Calculated properties

## Sr6Sb2AsBr3 (No. 12)
PET-OMat-S+D3(BJ) (machine-learned potential) results
volume: 35 Å^3/atom

## Ca2Ni3Zn2 (No. 12)
r2SCAN results
volume: 17 Å^3/atom

## AlGaSb2O8 (No. 3)
PBEsol results
volume: 10 Å^3/atom

## TaS2 (R-3m), -2.4% biaxial strain in the (0001) plane
r2SCAN+D3(BJ) results
volume: 19 Å^3/atom
lab value: unstrained TaS2 (Fmm2): volume = 35.06 Å³/atom (diffraction)

## RbPbBr3 (Pnma)
MACE-MPA-0 (machine-learned potential) results
volume: 39 Å^3/atom

## In2Ga2PSb3 (No. 156), biaxially strained by -2.4% in the (0001) plane
PBEsol results
volume: 28 Å^3/atom

## Ag2CuF4 (No. 65)
r2SCAN results
volume: 13 Å^3/atom

## HfMoNiB2 (Imm2)
r2SCAN results
volume: 11 Å^3/atom

## La2Y2Mg2AlGa (P4mm), 1 + 1 superlattice
PET-OMat-S (machine-learned potential) results
volume: 27 Å^3/atom

## Na2LaCeF8 (No. 119)
r2SCAN+U results
volume: 15 Å^3/atom

## AlW8 (I4/mmm)
r2SCAN results
volume: 16 Å^3/atom

## Zr5Pt (Cm)
r2SCAN results
volume: 22 Å^3/atom

## AgBiRuO4 (P21)
r2SCAN+rVV10 results
volume: 13 Å^3/atom

## In4AlPAs4 (Cm), +1% biaxial strain in the (001) plane
r2SCAN results
volume: 27 Å^3/atom

## Cu8SnGe (P422), -0.5% uniaxial strain along [110]
PBEsol+SOC results
volume: 14 Å^3/atom

## Y2As (No. 63)
r2SCAN+rVV10 results
volume: 25 Å^3/atom

## ZrPd2In (No. 225)
PET-OMAD-S (machine-learned potential) results
volume: 17 Å^3/atom

## Al2AsSb (Pmn21)
PBEsol results
volume: 26 Å^3/atom

## Ca3Pd4Ge4 (No. 71)
r2SCAN results
volume: 20 Å^3/atom

## BaAu6Al2Sn2 (No. 2)
r2SCAN results
volume: 24 Å^3/atom

## In7Ga16SbN24 (No. 6)
HSE06 results
volume: 13 Å^3/atom

## CoAu3Sn6 (No. 14)
r2SCAN results
volume: 22 Å^3/atom

## MnFeInGa (Pmmm), -1% biaxial strain in the (010) plane
optB88-vdW results
volume: 15 Å^3/atom

## NaCd4P3 (No. 166)
r2SCAN results
volume: 23 Å^3/atom

## Ca4Ga5As (P3m1)
r2SCAN results
volume: 23 Å^3/atom

## MgPd3Au2 (Cmmm)
r2SCAN results
volume: 16 Å^3/atom

## VMnIrRh (Pmmm)
r2SCAN+rVV10 results
remark: doubtful
volume: 13 Å^3/atom

## Li2PbPH (Cmcm)
PBEsol results
volume: 15 Å^3/atom

## Pt3CuGe6 (No. 166), +3% uniaxial strain parallel to [0001]
MACE-MPA-0 (machine-learned potential) results
volume: 18 Å^3/atom

## BaAgPuO5 (No. 15)
r2SCAN results
volume: 18 Å^3/atom

## ordered In0.5Ga0.5Sb (No. 160)
r2SCAN results
volume: 32 Å^3/atom

## ordered Hf0.5Ti0.5Pd2 (No. 131)
PET-OMat-S (machine-learned potential) results
volume: 16 Å^3/atom